Calculated properties

## kesterite Cu2ZnGeTe4
r2SCAN+rVV10 results
bulk modulus B: 57 GPa

## Cs2KRuOF5 (I4mm)
r²SCAN results
electron effective mass: 21.00 m0

## Fr2ZrSe3 (#63)
r2SCAN+rVV10 results
mean Bader charge on francium atoms: 0.80 e
mean Bader charge on zirconium atoms: 1.97 e
mean Bader charge on selenium atoms: -1.19 e

## CsK2Mg2F7 (#139)
r2SCAN shifted to the HSE06 gap results
n_∞: 1.45
electronic dielectric constant: 2.11
RI at 589 nm: 1.46
long-wavelength birefringence: 0.000
Δn at 589 nm: 0.000
constringence: 100

## TaAg4 (C2/m)
GGA-PBEsol results
density ρ: 12.21 g/cc
mean nearest-neighbor separation: 2.818 Å
unit-cell parameter a: 8.945 Å
unit cell dimension b: 4.158 Å
c: 6.325 Å
cell angle beta (conventional cell): 134.9 deg

## BaTa2Se2S4 (#8), at 1 GPa
HSE results
theoretical min. direct gap: 1.812 eV
harmonic mean of the directional hole effective masses: 0.499 m0

## GeSeS (P21/c)
r2SCAN+rVV10 results
electric field gradient (EFG) V_zz at sulfur nuclei: -17.5 ×10²¹ V/m²
S quadrupolar asymmetry parameter η_Q: 0.56
absolute value of the nuclear quadrupole coupling constant of sulfur: 29.4 MHz
highest S NQR frequency: 15.4 MHz

## CaLa2Mg3 (P4/mmm), dilute Sn solute
r²SCAN results
remark: it replaces Mg
solution energy at the solubility limit: 0.46 eV
solute misfit volume: -7.1 Å³ per solute atom

## La3Pd2Ge4 (#12)
r²SCAN results
imaginary part of the dielectric constant due to interband transitions at 3 eV: 12
imaginary part of the dielectric constant due to interband transitions at 5 eV: 9.0

## Cs3Pa2O5F2 (#139)
HSE results
maximum magnitude of the atomic-sphere moment μ(Pa): 0.77 μB

## SrSc2Te4 (Pnma)
r2SCAN and r2SCAN+rVV10 results
highest polar LO phonon frequency: 258 1/cm

## NbFeNiRh (#47)
r2SCAN + spin-orbit coupling results
magnetocrystalline anisotropy constant: 0.28 MJ/m³
magnetocrystalline anisotropy (MCA): 0.091 meV per magnetic atom
μ₀H_K: 1.7 T
magnetic hardness parameter √(K/(μ₀M_s²)): 1.47
theoretical limit of the magnetic energy product (BH)_max: 32 kJ/m³
total spin magnetisation (μ₀M_spin): 0.40 T

## PbCu2O2 (#15), temperature: 300, mass of: Pb, mass: 137.3
Boltzmann equation in r2SCAN+U, with Pb's mass set to 137.3 results
orientation-averaged phonon thermal conductivity at 300 K from the Boltzmann transport equation using r²SCAN+U and a modified mass for one element: 2.90 W/(m·K)
lattice thermal conductivity along the most conductive direction at 300 K from the Boltzmann transport equation (r2SCAN+U, atomic mass of one element changed): 3.65 W/(m·K)
lowest directional κ_L at 300 K (r2SCAN+U, phonon BTE, one element's mass altered): 2.46 W/(m·K)
κ_L,max/κ_L,min at 300 K with the mass of one element modified (r²SCAN+U, BTE): 1.48
isotopically pure κ_lat at 300 K (orientational average, phonon BTE, r²SCAN+U, mass substitution on one element): 2.92 W/(m·K)
average phonon linewidth-to-frequency ratio at 300 K from the r2SCAN+U Boltzmann transport equation with the mass of one element modified: 2.22 %

## RbV2Br8 (P-1)
HSE results
maximum magnitude of the atomic-sphere moment μ(V): 1.72 μB

## Sr2CoReO6 (#14), neutral vacant oxygen site (Va(O)) (site 2 of 3), 40-atom cell
GGA-PBEsol results
remark: not the ground state; doubtful
total magnetization of the cell: 6 μB
max. atomic spin moment m_s: 2.238 μB

## RbLiTeO4 (#82)
GGA-PBEsol results
remark: doubtful
harmonic mean of the directional hole effective masses: 4.133 m0

## Sr2Ni(SeO3)2Cl2 (#14)
r2SCAN+U results
distance to the convex hull: 0.0 meV/atom
density ρ: 4.40 g/cc

## C14H14Cl2CuN2O2 (#2)
r2SCAN+rVV10 results
mean Bader charge on nitrogen atoms: -1.30 e
mean Bader charge on hydrogen atoms: 0.10 e
mean Bader charge on copper atoms: 1.11 e
mean Bader charge on carbon atoms: 0.27 e
mean Bader charge on oxygen atoms: -1.19 e
mean Bader charge on chlorine atoms: -0.67 e

## C11H14O3 (#1)
r2SCAN+rVV10 results
distance to the convex hull: 183 meV/atom
cohesive energy per atom: 4.75 eV per atom
density ρ: 1.42 g/cc

## Eu3B2S6 (#15)
r²SCAN results
mean Bader charge on europium atoms: 1.52 e
mean Bader charge on boron atoms: 1.71 e
mean Bader charge on sulfur atoms: -1.33 e

## MnPd9Sn2 (#123)
r²SCAN results
modulus of the Mn atomic spin moment with SO coupling: 4.21 μB
total spin magnetic moment with spin-orbit coupling: 4.78 μB per formula unit

## Zr2CoNi (#11), +0.5% biaxial strain in the (001) plane
EAM (force field) results
remark: doubtful: it relaxed to a cell whose proportions differ from the given one's by over 8%
lowest optical phonon frequency at Γ (imaginary shown as negative): 39.35 1/cm

## C6H7N5O4S (#2)
r2SCAN+rVV10 results
B/G ratio: 2.97
longitudinal wave velocity: 4.23 km s⁻¹
v_t: 2.04 km s⁻¹
average elastic wave velocity v_m: 2.29 km s⁻¹
Debye temperature: 319 K
κ_L,min: 1.0 W/(m·K)

## KAuH3 (#139)
HSEsol results
volume per atom: 14.0 Å³/atom

## Ca3WN3 (#176)
r²SCAN results
m(Ca): 0.05 μB
m(W): 0.04 μB

## β-zinc phosphate
r²SCAN results
volume per atom: 11.7 Å³/atom
experimental value: Zn3(PO4)2 (C2/c): volume 12.80 Å³/atom (diffraction)

## Mg6Ga5N (#167), neutral vacant gallium site (Va(Ga)) (10-fold site), 24-atom cell
r2SCAN+SOC results
DOS near E_F (about ±0.4 eV): 0.213 states/eV per atom

## C22H42 (P-1)
r2SCAN+rVV10 results
minimum C–H interatomic distance: 1.08 Å
minimum C–C interatomic distance: 1.34 Å

## CaAl2Sb2O7 (#155), holes
r2SCAN + spin-orbit coupling results
S at carrier concentration 1e+18 cm⁻³ and T = 600 K: 731 μV K⁻¹
S at carrier concentration 1e+19 cm⁻³ and T = 600 K: 533 μV K⁻¹
S at carrier concentration 1e+20 cm⁻³ and T = 600 K: 338 μV K⁻¹
S at carrier concentration 1e+21 cm⁻³ and T = 600 K: 166 μV K⁻¹

## MgPt2In, (100) surface slab, about 8 Å thick ({110} on the underlying tetragonal axes), with Sn for the outermost In
vdW-DF2 results
WF: 4.06 eV

## MgCm2IrO6 (#14)
r²SCAN results
total magnetic moment: 13 μB per formula unit
saturation magnetization: 1.26 T
DOS spin polarization at E_F: 100 %

## Sm2SCl4 (#15)
r²SCAN results
average on-site harmonic force constant for samarium: 129 N/m
average on-site harmonic force constant for sulfur: 126 N/m
average on-site harmonic force constant for chlorine: 65 N/m